{"compound": "tetragonal FeMg₄Rh₅", "space_group": "P4/mmm, #123", "method": "r²SCAN", "ΔEf [eV atom⁻¹]": -0.44}
{"compound": "orthorhombic CuGa₂InLa", "space_group": "Imm2, #44", "method": "PET-MAD-S 1.6 (machine-learned potential)", "ΔEf [eV atom⁻¹]": -0.56}
{"compound": "cubic Mg₂MoO₄", "space_group": "Fd-3m, #227", "system": "temperature: 300", "method": "Boltzmann equation in r²SCAN", "mean phonon Γ/ω at 300 K (r2SCAN BTE) [%]": 2.07, "off-diagonal fraction κOD/κL at 300 K (BTE, r2SCAN) [%]": 8.70}
{"compound": "rutile-type vanadium(II) fluoride", "method": "r²SCAN+U", "effective mass of conduction electrons within the a–b plane [m₀]": 0.60, "electron effective mass along the c axis [m₀]": 0.56}
{"compound": "rhombohedral FeV₃Zr₂", "space_group": "R-3m, #166", "method": "r²SCAN", "T_MFA [K]": 498, "Curie-Weiss temperature θCW [K]": -1040}
{"compound": "triclinic In₂Ni₂O₅", "space_group": "P-1, #2", "method": "r²SCAN+U", "theoretical density [g/cc]": 6.74, "signed distance to the hull of all other phases (positive above) [meV atom⁻¹]": 92}
{"compound": "I-42d ZnGeAs2(100) on F-43m GaAs(100), fit 2", "method": "r²SCAN+rVV10 with HSE06 band edges", "VBM of ZnGeAs₂ relative to GaAs [eV]": 0.0951, "CBM of ZnGeAs₂ relative to GaAs [eV]": -0.190}
{"compound": "trigonal AlGa₃P₂Sb₂(11-20) surface", "space_group": "P3m1, #156", "system": "4.1 Å thick film", "method": "HSE", "surface EA [eV]": 3.61}
{"compound": "Y2Sc2CBi2", "space_group": "I4/mmm", "method": "r²SCAN", "occupied Bi 6s band centre relative to EF [eV]": -11.79, "occupation n_6p per Bi atom": 3.9, "occupied Bi 6p band centre relative to EF [eV]": -3.34}
{"compound": "B2 RuAl", "space_group": "Pm-3m", "method": "r²SCAN", "unit-cell parameter a [angstrom]": 2.983, "theoretical density [g/cc]": 8.013, "⟨dNN⟩ [angstrom]": 2.583, "average distance from Al to its 8 nearest neighbors [angstrom]": 2.583, "experiment": "a = 2.992 Å (quoted from Fleischer et al.), density 7.95 g/cm³ (B2)"}
{"compound": "monoclinic Bi₂K₃LaS₆", "space_group": "C2/m, #12", "method": "r²SCAN+rVV10", "b-axis hole effective mass [m₀]": 1.1, "hole effective mass along the a axis [m₀]": 1.1}
{"compound": "tetragonal GaNaO₄Si", "space_group": "I-4, #82", "method": "LDA", "hole conductivity effective mass (directional harmonic mean) [m₀]": 2.658}
{"compound": "wurtzite aluminum nitride", "space_group": "P6₃mc, #186", "system": "complex formed by N-site C and N-site C", "method": "PBE0", "remark": "C_N–C_N(+3) may not be converged", "ε(2+/3+) − Ev [eV]": 1.41}
{"compound": "orthorhombic CdO₄Sc₂", "space_group": "Pnma, #62", "method": "r²SCAN", "ΔEf [eV atom⁻¹]": -3.00}
{"compound": "Chevrel-phase Mo₆S₈Yb", "method": "r²SCAN", "incompressibility [GPa]": 76}
{"compound": "orthorhombic AuInS₃Sn", "space_group": "Cmcm, #63", "method": "HSE06 with spin–orbit coupling", "a-axis electrical conductivity per relaxation time σ/τ of the undoped material at 600 K [×10¹⁸ per Ω m s]": 3.6e-05, "a-axis electrical conductivity per relaxation time σ/τ of the undoped material at 900 K [×10¹⁸ per Ω m s]": 0.0040, "ratio of b-axis electrical conductivity to relaxation time at 600 K without doping [×10¹⁸ per Ω m s]": 5.8e-05, "ratio of b-axis electrical conductivity to relaxation time at 900 K without doping [×10¹⁸ per Ω m s]": 0.0062, "undoped electrical conductivity over relaxation time along the c axis at 600 K [×10¹⁸ per Ω m s]": 3.4e-05, "undoped electrical conductivity over relaxation time along the c axis at 900 K [×10¹⁸ per Ω m s]": 0.0034}